ZrHfSbAs(11-20) surface (P-6m2, No. 187), slab thickness = 7.7 Å / r2SCAN meta-GGA / DOS within ~0.2 eV of EF 0.673 states/eV per atom
SnAg2BeTe4 (I-42m, No. 121) / DFT-LDA / DOS within ~0.2 eV of EF 0.203 states/eV per atom
GaV3N (Cmcm, No. 63) / HSE06 hybrid DFT / DOS within ~0.2 eV of EF 0.479 states/eV per atom
Cu3Li (Pmm2, No. 25) / WC / DOS within ~0.2 eV of EF 0.333 states/eV per atom
WC-type tantalum monocarbide (P-6m2, No. 187), [11-20], [1-100] shear strain component = +1.12% / DFT-LDA / DOS within ~0.2 eV of EF 0.790 states/eV per atom / average vF 3.834 10⁵ m/s / strain energy per atom 0.780 meV per atom / stress in shear 1.981 GPa
CuSrGe (P63/mmc, No. 194) / DFT-LDA / DOS within ~0.2 eV of EF 0.830 states/eV per atom
Bi2Sc3Se (Immm, No. 71) / OFR2 / DOS within ~0.2 eV of EF 0.416 states/eV per atom
Au2RhNb2 (Immm, No. 71) / MS-PBEl / DOS within ~0.2 eV of EF 0.664 states/eV per atom
zinc(II) selenide (P63/mmc, No. 194) / GGA-PBEsol / DOS within ~0.2 eV of EF 0.157 states/eV per atom / average vF 3.582 10⁵ m/s / VRH shear modulus G 11.94 GPa / Hill Young's modulus EH 34.18 GPa / E − EWZ 266.9 meV per atom / Poisson's ratio (Hill) 0.432; vs experiment: ZnSe (F-43m): shear modulus 29.1 GPa, Young's modulus 69.6 GPa, Poisson's ratio 0.29
Pt3RuZr2Si4 (P-4m2, No. 115), at p = 15 GPa / r2SCAN meta-GGA / DOS within ~0.2 eV of EF 0.319 states/eV per atom
Ba3Ca (P4/mmm), (110) surface, 13.5 Å film / r2SCAN meta-GGA / DOS within ~0.2 eV of EF 1.511 states/eV per atom
NiRuCaSi2 (I-4m2, No. 119), in the CaRuPtSi2 lattice / DFT-LDA / DOS within ~0.2 eV of EF 0.486 states/eV per atom
YLaCa2(110) surface (P4mm, No. 99), slab thickness = 5.3 Å / GGA-PBEsol (remark: doubtful) / DOS within ~0.2 eV of EF 1.691 states/eV per atom
AlIn2AsSb2 (F222, No. 22), in the In2AlPSb2 lattice / GGA-PBEsol / DOS within ~0.2 eV of EF 0.396 states/eV per atom
NiCoRuTa (Pmmm, No. 47) / r²SCAN+SOC / DOS within ~0.2 eV of EF 0.590 states/eV per atom / largest single-site spin moment (m_max) 1.274 Bohr magnetons / max. abs. orbital moment on a single atom 0.057 Bohr magnetons
La2Rh6BC (Fm-3m) / GGA-PBEsol / DOS within ~0.2 eV of EF 0.524 states/eV per atom / VRH shear modulus G 66.55 GPa / Hill Young's modulus EH 179.2 GPa / c11 313.1 GPa / c12 134.2 GPa / c44 54.53 GPa